Calculated properties

intermetallic Ti3Re (Fm-3m) by DFT (r2SCAN) → atomic volume 16 A^3/atom
BN (boron nitride) (Fmm2), +5.4% shear strain between [001] and [010] by rVV10 → calculated direct band gap 4.519 eV; vs measured: BN (hexagonal (h-BN), P63/mmc): smallest direct gap = 6.45 eV (film, doped, 300 K, photocurrent excitation spectroscopy)
rhombohedral Bi2Se3(0001)/monoclinic As2Te3(001) stack by r²SCAN+rVV10 → work of separation W_sep 0.276 J/m2, shortest nearest-neighbor distance across the interface 3.26 Å, dipole potential step across the interface 0.00290 eV
CaRhIrAs2 (I-4m2) by DFT (r2SCAN) → atomic volume 19 A^3/atom
a-Hf0.54Sc0.46O1.77 by r²SCAN+rVV10 (remark: a learned potential made the glass; this method failed its lab check; its conductivities tend to be low) → κAF at 300 K 0.901 W m-1 K-1, coefficient of thermal diffusivity at 300 K 0.347 mm²/s
HfNb6Cl18 (R-3) by r²SCAN+rVV10 → ΔHf -1.7 eV per atom
scandium gold tin nitride Sc4AuSnN (Cmcm), 119Sn Mössbauer spectrum by DFT (r2SCAN) → Sn Mössbauer shift δ (w.r.t. CaSnO3 or SnO2) 1.80 mm/s, QS(Sn) 0.29 mm/s, Vzz(Sn) -3.51 ×10²¹ V/m², EFG asymmetry parameter η at the Sn site 0.07
nickel platinum silicide NiPt3Si4 (P21/m) by DFT (r2SCAN) → average phonon frequency of the Ni atoms 177 cm^-1, average phonon frequency of the Pt atoms 115 cm^-1, average phonon frequency of the Si atoms 303 cm^-1
magnesium nickel oxide MgNi4O8 (R-3m) by hybrid DFT (HSE06) → size of the largest magnetic moment inside any nickel atomic sphere 1.72 μ_B
dysprosium scandium sulfide Dy3Sc2S7 (C2/m) by DFT (r2SCAN) → stiffness coefficient c46 3.2 GPa
V5CP2 (Pbam) by DFT (r2SCAN) → vanadium 3d occupation number per atom 4.1, occupied V 3d band center relative to the Fermi level -2.39 eV, carbon 2p occupation number per atom 3.3, occupied C 2p band center relative to the Fermi level -4.50 eV, phosphorus 3p occupation number per atom 3.7, occupied P 3p band center relative to the Fermi level -5.14 eV
Ba3(PSe4)(PO4) (P-1) by DFT (r2SCAN) → electron Fröhlich parameter αe 3.50, electron polaron binding energy 79 meV, polaronic electron mass 1.7 m_0, Fröhlich electron-phonon coupling parameter for holes 4.47, stabilisation energy of the hole polaron 102 meV, effective LO phonon energy ħω_LO 21 meV
PN4H8Cl (Pbcn) by r²SCAN+rVV10 → shear modulus G 7.6 GPa, E-modulus 20.0 GPa, Poisson ratio (ν) 0.31, ρ_calc 1.59 g/cm³, bulk modulus of elasticity 13.3 GPa, universal elastic anisotropy index 3.4
sodium lithium chromium bromide Na2LiCrBr6 (R3) by r²SCAN + SOC → magnetic polarization J (spin only) 0.13 T
Na3TlCe2Se6 (C2/m) by r²SCAN+rVV10 → selenium 4p occupation number per atom 4.7, occupied Se 4p band center relative to the Fermi level -2.31 eV
YI3 (yttrium iodide) (R-3) by r²SCAN+rVV10 and r²SCAN → electron Fröhlich parameter αe 3.20, electron polaron binding energy 69 meV, Fröhlich electron-phonon coupling parameter for holes 2.76, stabilisation energy of the hole polaron 59 meV, effective LO phonon energy ħω_LO 21 meV